Simulation summary

- eulytine (Bi₄Si₃O₁₂): DFT-HSE06 unit-cell parameter a 10.359 Å [experimental value: a = 10.27 Å (eulytite)]
- TaSi2 (space group C2/m), -1% uniaxial strain along [001]: DFT-r2SCAN unit-cell parameter a 9.388 Å, length of lattice vector b 2.808 Å, unit cell dimension c 8.132 Å, crystallographic density Dx 8.106 g/cm³, mean NN distance 2.580 Å, shortest Si nearest-neighbour distance 2.517 Å [experimental value: unstrained TaSi2 (P6222): density = 9.14 g/cm³ (given as specific gravity)]
- Heusler Ru2MnGa (space group Fm-3m): DFT-r2SCAN unit-cell parameter a 5.958 Å [experimental value: a = 5.992 Å (L21, 298 K)]
- BaCu₂O₂ (barium copper oxide) (space group No. 141), Cs incorporated on the Ba sublattice (CsBa), 1/6 substitution: DFT-r2SCAN unit-cell parameter a 5.803 Å, unit cell dimension c 10.02 Å, average of the 6 shortest interatomic distances from the doping site 3.085 Å, change in cell volume per atom 2.501 %
- TaNbCuAl3 (space group R3m): DFT-r2SCAN unit-cell parameter a 5.115 Å, unit cell dimension c 11.89 Å, crystallographic density Dx 7.737 g/cm³, mean NN distance 2.609 Å, shortest Ta nearest-neighbour distance 2.888 Å, first-shell Ta bond distance (max.) 3.142 Å
- CdV₂O₆ (cadmium vanadium oxide) (space group No. 12): DFT-PBEsol (remark: doubtful) unit-cell parameter a 10.06 Å, conventional unit-cell parameter β 101.8 degrees [experimental value: a = 9.359, b = 3.568, c = 6.98 Å (crystal structure determination, on the paper's own axes)]
- CeRu₄P₁₂ (cerium ruthenium phosphide) (space group No. 204): DFT-PBE unit-cell parameter a 8.087 Å [experimental value: a = 8.038 Å (filled skutterudite)]
- Pb4SSeTe2 (space group R-3m): DFT-r2SCAN unit-cell parameter a 4.459 Å, unit cell dimension c 43.62 Å, crystallographic density Dx 7.928 g/cm³, mean NN distance 3.110 Å, mean separation ⟨d⟩ between lead and its 6 closest neighbors 3.154 Å